{"compound": "Ba2AlGeP", "space_group": "P21/m", "method": "r2SCAN and r2SCAN+rVV10", "high-frequency relative permittivity": 13.6, "ε_ionic": 9.84, "refractive index": 3.68, "optical anisotropy Δn": 1.112, "below-bandgap Fresnel reflectance": 0.328, "electronic polarizability [Å³ per formula unit]": 31.2}
{"compound": "Ca3Cu2O4F2", "space_group": "No. 139", "method": "r2SCAN and HSE06", "remark": "has imaginary modes", "high-frequency relative permittivity": 3.78, "refractive index": 1.94, "optical anisotropy Δn": 0.301, "below-bandgap Fresnel reflectance": 0.103, "electronic polarizability [Å³ per formula unit]": 15.5, "highest polar LO phonon frequency [cm^-1]": 732}
{"compound": "TbCu(SO4)(OH)3", "space_group": "Pnma", "method": "r2SCAN and HSE06", "high-frequency relative permittivity": 2.80, "ε_ionic": 4.89, "refractive index": 1.67, "optical anisotropy Δn": 0.045, "below-bandgap Fresnel reflectance": 0.064, "electronic polarizability [Å³ per formula unit]": 12.3}
{"compound": "barium pentatitanate", "space_group": "No. 14", "method": "r2SCANh", "high-frequency relative permittivity": 5.07, "frequency of the lowest-lying optic mode at the zone centre [cm^-1]": 57, "wavenumber of the highest vibrational mode at the Brillouin zone center with TO–LO splitting [cm^-1]": 884}
{"compound": "SrLaON", "space_group": "No. 160", "method": "r²SCAN", "high-frequency relative permittivity": 5.40, "ε_ionic": 33.7, "refractive index": 2.32, "optical anisotropy Δn": 0.182, "below-bandgap Fresnel reflectance": 0.159, "electronic polarizability [Å³ per formula unit]": 10.3}
{"compound": "Li5Ni5Sn2O12", "space_group": "No. 5", "method": "HSE06, on the structure from r2SCAN+U", "high-frequency relative permittivity": 4.59}
{"compound": "AgInF4", "space_group": "No. 65", "method": "r²SCAN", "remark": "has imaginary modes", "high-frequency relative permittivity": 2.53, "ε_ionic": 3.95, "refractive index": 1.59, "optical anisotropy Δn": 0.083, "below-bandgap Fresnel reflectance": 0.052, "electronic polarizability [Å³ per formula unit]": 7.80}
{"compound": "ZnP", "space_group": "Pbca", "method": "HSE", "high-frequency relative permittivity": 12.1, "refractive index": 3.48, "optical anisotropy Δn": 0.332, "below-bandgap Fresnel reflectance": 0.306, "electronic polarizability [Å³ per formula unit]": 6.45}
{"compound": "TlPO4", "space_group": "Cmcm", "method": "HSE", "high-frequency relative permittivity": 3.40, "refractive index": 1.84, "optical anisotropy Δn": 0.065, "below-bandgap Fresnel reflectance": 0.088, "electronic polarizability [Å³ per formula unit]": 8.36}
{"compound": "NiV2O6·4H2O", "space_group": "No. 15", "method": "r2SCAN+U and HSE06", "high-frequency relative permittivity": 3.15, "ε_ionic": 3.90, "refractive index": 1.77, "optical anisotropy Δn": 0.110, "below-bandgap Fresnel reflectance": 0.078, "electronic polarizability [Å³ per formula unit]": 20.4}
{"compound": "Ca2MnCrO6", "space_group": "No. 2", "method": "r2SCAN+U and HSE06", "high-frequency relative permittivity": 6.83, "ε_ionic": 40.0, "refractive index": 2.61, "optical anisotropy Δn": 0.074, "below-bandgap Fresnel reflectance": 0.199, "electronic polarizability [Å³ per formula unit]": 16.4}
{"compound": "BaCa6V4O17", "space_group": "No. 166", "method": "r²SCAN", "high-frequency relative permittivity": 3.59, "ε_ionic": 14.6, "refractive index": 1.89, "optical anisotropy Δn": 0.022, "below-bandgap Fresnel reflectance": 0.095, "electronic polarizability [Å³ per formula unit]": 43.8}
{"compound": "Bi4Ge3O12", "space_group": "I-43d", "experiment": "electronic permittivity 4.33 (at room temperature, by infrared reflectivity, on a single crystal), refractive index 2.15 (mean index)", "method": "r²SCAN", "high-frequency relative permittivity": 4.20, "ε_ionic": 11.3, "refractive index": 2.05, "optical anisotropy Δn": 0.000, "below-bandgap Fresnel reflectance": 0.118, "electronic polarizability [Å³ per formula unit]": 36.1}
{"compound": "BaIn2Te4", "space_group": "No. 125", "method": "HSE", "high-frequency relative permittivity": 7.28, "refractive index": 2.70, "optical anisotropy Δn": 0.402, "below-bandgap Fresnel reflectance": 0.211, "electronic polarizability [Å³ per formula unit]": 42.4}
{"compound": "Ga3AlSb4", "space_group": "No. 215", "method": "HSE", "high-frequency relative permittivity": 12.7, "refractive index": 3.56, "optical anisotropy Δn": 0.000, "below-bandgap Fresnel reflectance": 0.315, "electronic polarizability [Å³ per formula unit]": 43.5}
{"compound": "ZrSnO4", "space_group": "No. 65", "method": "r²SCAN", "high-frequency relative permittivity": 4.32, "frequency of the lowest-lying optic mode at the zone centre [cm^-1]": 124, "wavenumber of the highest vibrational mode at the Brillouin zone center with TO–LO splitting [cm^-1]": 765}
{"compound": "GeNb(PO4)3", "space_group": "No. 161", "method": "r²SCAN", "remark": "has imaginary modes", "high-frequency relative permittivity": 3.11, "refractive index": 1.76, "optical anisotropy Δn": 0.038, "below-bandgap Fresnel reflectance": 0.076, "electronic polarizability [Å³ per formula unit]": 22.2, "highest polar LO phonon frequency [cm^-1]": 1278}
{"compound": "BaWO4", "space_group": "P21/m", "experiment": "BaWO4 (tetragonal, I41/a): refractive index 1.84 (at 1064 nm)", "method": "r²SCAN", "remark": "has imaginary modes", "high-frequency relative permittivity": 4.19, "refractive index": 2.05, "optical anisotropy Δn": 0.204, "below-bandgap Fresnel reflectance": 0.118, "electronic polarizability [Å³ per formula unit]": 11.0, "highest polar LO phonon frequency [cm^-1]": 904}
{"compound": "CrPSe4", "space_group": "No. 12", "method": "HSE", "high-frequency relative permittivity": 7.88, "refractive index": 2.81, "optical anisotropy Δn": 0.775, "below-bandgap Fresnel reflectance": 0.225, "electronic polarizability [Å³ per formula unit]": 23.4}
{"compound": "Li3IrH4", "space_group": "Cmcm", "method": "r2SCAN shifted to the HSE06 gap", "high-frequency relative permittivity": 18.0, "birefringence Δn at long wavelengths": 4.423, "optical birefringence at 589 nm": 2.033, "direct absorption onset at α = 1 μm⁻¹ [eV]": 0.71, "computed absorption edge offset above E_g [eV]": 0.07}
{"compound": "Ba3P14", "space_group": "No. 14", "method": "r²SCAN", "high-frequency relative permittivity": 6.69, "ε_ionic": 5.66, "refractive index": 2.59, "optical anisotropy Δn": 0.116, "below-bandgap Fresnel reflectance": 0.196, "electronic polarizability [Å³ per formula unit]": 68.9}
{"compound": "PdAlCr4S8", "space_group": "No. 119", "method": "r2SCAN and PBEsol+U", "high-frequency relative permittivity": 12.3, "ε_ionic": 2.34, "refractive index": 3.51, "optical anisotropy Δn": 0.151, "below-bandgap Fresnel reflectance": 0.309, "electronic polarizability [Å³ per formula unit]": 47.0}
{"compound": "Mg3Se2S", "space_group": "Immm", "method": "r²SCAN", "high-frequency relative permittivity": 5.47, "ε_ionic": 11.7, "refractive index": 2.34, "optical anisotropy Δn": 0.003, "below-bandgap Fresnel reflectance": 0.161, "electronic polarizability [Å³ per formula unit]": 16.7}
{"compound": "europium(II) hydride", "space_group": "No. 62", "method": "HSE", "high-frequency relative permittivity": 5.30, "refractive index": 2.30, "optical anisotropy Δn": 0.091, "below-bandgap Fresnel reflectance": 0.156, "electronic polarizability [Å³ per formula unit]": 5.64}
{"compound": "Sr3SbP", "space_group": "No. 62", "method": "HSE", "high-frequency relative permittivity": 7.00, "refractive index": 2.65, "optical anisotropy Δn": 0.060, "below-bandgap Fresnel reflectance": 0.204, "electronic polarizability [Å³ per formula unit]": 28.7}
{"compound": "Ba2ZnGe2OS6", "space_group": "P-421m", "method": "r²SCAN", "high-frequency relative permittivity": 4.42, "ε_ionic": 3.96, "refractive index": 2.10, "optical anisotropy Δn": 0.042, "below-bandgap Fresnel reflectance": 0.126, "electronic polarizability [Å³ per formula unit]": 38.3}
{"compound": "keutschite (AgCu2AsS4)", "method": "r²SCAN", "high-frequency relative permittivity": 12.0, "ε_ionic": 1.98, "refractive index": 3.47, "optical anisotropy Δn": 0.241, "below-bandgap Fresnel reflectance": 0.305, "electronic polarizability [Å³ per formula unit]": 29.2}
{"compound": "BiRuO4", "space_group": "P21/c", "method": "r2SCAN and PBEsol+U", "high-frequency relative permittivity": 18.1, "ε_ionic": 59.7, "refractive index": 4.25, "optical anisotropy Δn": 0.815, "below-bandgap Fresnel reflectance": 0.383, "electronic polarizability [Å³ per formula unit]": 15.4}
{"compound": "CaMgSnO4", "space_group": "No. 74", "method": "HSE", "high-frequency relative permittivity": 3.20, "refractive index": 1.79, "optical anisotropy Δn": 0.100, "below-bandgap Fresnel reflectance": 0.080, "electronic polarizability [Å³ per formula unit]": 9.25}
{"compound": "C4H12O14P2Zn", "space_group": "No. 2", "method": "r2SCAN and r2SCAN+rVV10", "high-frequency relative permittivity": 2.41, "ε_ionic": 2.15, "refractive index": 1.55, "optical anisotropy Δn": 0.082, "below-bandgap Fresnel reflectance": 0.047, "electronic polarizability [Å³ per formula unit]": 23.0}
{"compound": "zinc zirconate", "space_group": "No. 167", "method": "r²SCAN", "remark": "has imaginary modes", "high-frequency relative permittivity": 4.57, "refractive index": 2.14, "optical anisotropy Δn": 0.045, "below-bandgap Fresnel reflectance": 0.132, "electronic polarizability [Å³ per formula unit]": 7.80, "highest polar LO phonon frequency [cm^-1]": 703}
{"compound": "C7H5KO5S", "space_group": "No. 2", "method": "HSE", "high-frequency relative permittivity": 2.65, "refractive index": 1.63, "optical anisotropy Δn": 0.305, "below-bandgap Fresnel reflectance": 0.057, "electronic polarizability [Å³ per formula unit]": 17.5}